Simulation summary

[DFT (PBEsol)] AuAs (P-3m1), on the lattice of PtAs: basal-plane resistivity scaling figure of merit (ρ_0λ) = 9.928 10⁻¹⁶ Ω m², bulk resistivity × MFP, c direction = 13.77 10⁻¹⁶ Ω m²
[r2SCAN+rVV10 shifted to the HSE06 gap] Na3Tb2DyTe6 (C2/m) (remark: 4f levels left out): calculated energy difference ΔE (absorption onset minus band gap) = 1.11 eV, lowest photon energy with direct absorption coefficient α_dir ≥ 10 μm⁻¹ = 2.93 eV, α at 589 nm (direct transitions only) = 0.00 per μm, ideal solar cell efficiency for a 0.5 μm thick absorber with direct absorption only = 3.5 %
[r2SCAN+rVV10] KRhH2F8 (P-1): V_zz at the H nucleus = 3.73 ×10²¹ V/m², EFG asymmetry parameter η at the H site = 0.01, absolute value of the nuclear quadrupole coupling constant of hydrogen = 0.258 MHz, highest H NQR frequency = 0.194 MHz
[HISS] Fr2AgSbBr2Cl4 (I4/mmm): calculated min. direct gap = 3.452 eV
[PBEsol+DMFT] SrMgRh4 (F-43m), Cu substituting for Rh, 25% Cu: max. long-lived d moment (PM state) = 0.173 Bohr magnetons, maximum equal-time d-shell moment = 1.140 Bohr magnetons
[DFT (r2SCAN)] CsCdAlF6 (Imma): V_zz at the Cs nucleus = -1.40 ×10²¹ V/m², EFG asymmetry parameter η at the Cs site = 0.93, absolute value of the nuclear quadrupole coupling constant of cesium = 0.116 MHz, highest Cs NQR frequency = 0.023 MHz, V_zz at the Cd nucleus = 6.90 ×10²¹ V/m², EFG asymmetry parameter η at the Cd site = 0.89
[r2SCAN+rVV10] ZrTe(11-20)/BaTe3(100) interface (remark: this method failed a lab check: work of separation): interfacial work of separation = 1.32 J/m^2
[DFT (PBEsol)] BaCaSi (010) surface (Pnma), 10.0 Å film: surface ionisation energy = 2.7 eV
[DFT (r2SCAN)] TiPtSi (F-43m), at 2 GPa: a-axis lattice constant = 5.849 Å, theoretical density = 8.996 g/cm³, average nearest-neighbour interatomic distance = 2.533 Å, shortest Pt–neighbor distance in the first coordination shell = 2.533 Å, maximum distance from Pt to its first-shell neighbors = 2.533 Å, ΔV/V = -1.075 %
[r2SCAN+rVV10] K4CdBi2 (C222_1): average Bader volume of K = 26.6 Å³, average Bader volume of Cd = 44.3 Å³, average Bader volume of Bi = 69.8 Å³
[r2SCAN+SOC] Li6Po2Se (I4/mmm): spin splitting ΔE_VB = 0.00 meV, valence-band spin-splitting coefficient α = 0.00 eV Å, CB spin splitting = 0.00 meV, linear spin-splitting coefficient of the conduction band = 0.00 eV Å
[DFT (r2SCAN)] Ir2(SO4)3 (R-3): atomic volume = 13 Å3/atom
[PBEsol0] AgCuIn2Te4 (I-4), at 4 GPa: calculated electronic band gap = 1.7 eV
[DFT (r2SCAN)] NpAm6O12 (R-3): first-neighbor distance r(Np–O) = 2.11 Å, first-neighbor distance r(Am–O) = 2.26 Å
[DFT (r2SCAN)] HfPdGa (P-62c): superconducting gap Δ = 0.17 meV, relative spread of the superconducting gap = 34 %, London penetration length = 130 nm, coherence length = 200 nm, renormalized Sommerfeld coefficient γ_0(1 + λ_ep) = 3.8 mJ/(K² mol of formula units), spin-summed density of states at the Fermi energy = 0.35 per eV per atom
[r2SCAN with HSE06 band edges] KNaS (Pnma), N_S defect, in the growth that favours it most: defect formation energy at the valence band maximum (q = +2) = 0.45 eV, defect formation energy at the valence band maximum (q = +1) = 1.33 eV, defect formation energy at the valence band maximum (q = 0) = 2.49 eV, defect formation energy at the valence band maximum (q = -1) = 5.34 eV
[HSEsol] FeB-type ThSi: atomic volume = 24 Å3/atom [measured: volume = 24.08 Å³/atom (diffraction)]
[DFT (r2SCAN)] NiPt6Cu (C2/m): magnetization = 0.28 T, electron spin polarisation at ε_F = -26 %
[DFT (r2SCAN)] TiTa2Mo5 (I4/mmm): formation enthalpy = -0.1 eV per atom
[DFT (PBEsol)] RhCuAl6 (P4/mmm): lowest optical-branch frequency at the BZ center (negative for an imaginary mode) = 88.94 cm⁻¹, ρ_ab (phonon-limited, 300 K) = 17.33 micro-ohm cm, c-axis electron-phonon resistivity at 300 K = 16.60 micro-ohm cm, dimensionless electron–phonon coupling λ_el-ph = 0.558, average distance an electron travels between collisions at 300 K = 6.562 nm
[DFT (r2SCAN)] Mg8IrCu2 (C2/m): reflectivity (450 nm) = 67 %, reflectivity (550 nm) = 69 %, reflectivity (633 nm) = 66 %, reflectivity (650 nm) = 67 %
[DFT (r2SCAN)] TbPd2Ge2 (I4/mmm): ρλ product along the least favorable axis = 15.3 ×10⁻¹⁶ Ω m²
[DFT (r2SCAN)] PtTl (P6_3/mmc): magnetic moment = 0.0 μB per atom
[hybrid DFT (HSE06)] Rb6OBr4 (R-3c): ε_inf = 2.55, refractive index (RI) = 1.60, optical birefringence = 0.008, reflectance in the transparent region below the gap = 0.053, electronic polarisability = 32.0 Å³ per formula unit